Computed values

Q: What does DFT-r2SCAN give for Sc₄C₃ (space group I4/mmm)?
A: The bulk modulus is 132 GPa.
Measurements on Sc4C3 (I-43d) find a bulk modulus of 157 GPa.

Q: What does DFT-r2SCAN give for AgAuF₃ (space group Pmmn)?
A: The energy above hull is 122 meV/atom, the cohesive energy is 2.85 eV/atom, the density is 8.06 g/cm³ and the formation energy with spin-orbit coupling is -1.071 eV/atom.

Task: estimate the DFT-r2SCAN result for AuGe5Se4 (space group I4/mmm).
Answer: width of hyperbolic range 0.00 eV and mean interband ε2 from 800 to 2500 nm 42

Q: What does DFT-r2SCAN give for Ti₆GaGe (space group P6̄m2)?
A: The states at the Fermi level per eV per atom of its element (Ti 3d) is 0.64, the states at the Fermi level per eV per atom of its element (Ga 4s) is 0.006, the states at the Fermi level per eV per atom of its element (Ga 4p) is 0.22, the states at the Fermi level per eV per atom of its element (Ge 4s) is 0.007 and the states at the Fermi level per eV per atom of its element (Ge 4p) is 0.17.

Task: estimate the r2SCAN+SOC result for the (100) surface of Mg2ZrRh (space group I4/mmm) (10.7 Å film) (remark: doubtful: it includes the strain energy of another functional's geometry).
Answer: surface energy 1.3 J/m2

Q: What does DFT-r2SCAN give for Fe8N (space group I4/mmm)?
A: The magnetisation is 2.43 T and the spin polarisation at Fermi level is -39 %.
In the lab, Fe8N (I4/mmm) shows a saturation magnetisation of 2.3 T (α'' tetragonal, bulk).

Task: estimate the DFT-r2SCAN result for AuGa₅ (space group C2/m).
Answer: plasma frequency 5.88 eV, rms Fermi velocity 9.03 ×10⁵ m/s, resistivity times mean free path 14.0 ×10⁻¹⁶ Ω m², lowest plasma frequency 4.79 eV, highest plasma frequency 7.50 eV and resistivity times mean free path along best axis 9.19 ×10⁻¹⁶ Ω m²

Task: estimate the r2SCANh result for SrMg3SnN4 (space group Cm).
Answer: calculated least direct gap 2.10 eV, calculated band gap with spin-orbit coupling 2.08 eV, density 4.41 g/cm³ and energy above competing phases 36 meV/atom

Q: What does DFT-r2SCAN give for Cu₇Ag (space group P4/mmm)?
A: The bulk modulus is 153 GPa.

Q: What does DFT-HSE06 give for Si on Hf's site next to a vacancy of Hf in HfZrO4 (space group Pc) (an ordered alloy) (remark: Si_Hf–v_Hf(+1) can rearrange into a lower defect; the host may rearrange around Si_Hf–v_Hf(+1); a lower state of Si_Hf–v_Hf(+1) may be missing; the host may rearrange around Si_Hf–v_Hf(0))?
A: The transition level above valence band (+1/0) is 0.79 eV and the transition level below conduction band (+1/0) is 4.79 eV.

Q: What does r2SCAN+rVV10 give for an InSn₃Sb(105) slab (space group Imma)?
A: The surface energy is 0.6 J/m2.

Task: estimate the r2SCAN with HSE06 band edges result for an O dopant on a F site in KAsF₆ (space group R3̄m) (under the most favorable growth conditions for the defect).
Answer: formation energy with Fermi level in mid gap 1.88 eV

Q: What does DFT-HSE06 give for KAgNiCl₆ (space group P312)?
A: The sizes of the largest moments within atomic spheres (Ni) is 1.69 μB, the sizes of the largest moments within atomic spheres (Ag) is 0.63 μB and the sizes of the largest moments within atomic spheres (Cl) is 0.23 μB.

Q: What does DFT-r2SCAN give for ordered Mg₀.₇₅Zn₀.₂₅O (space group P4/mmm) (300 K)?
A: The frequency below which heat is carried (50%) is 87 cm-1 and the frequency below which heat is carried (90%) is 354 cm-1.

Task: estimate the DFT-r2SCAN result for MnPtCu (space group Pmm2) (remark: the magnetic order is undecided).
Answer: magnetic moment 0.0 μB/atom

Q: What does DFT-PBEsol give for BaSe3S4 (space group P3)?
A: The calculated band gap is 1.1 eV.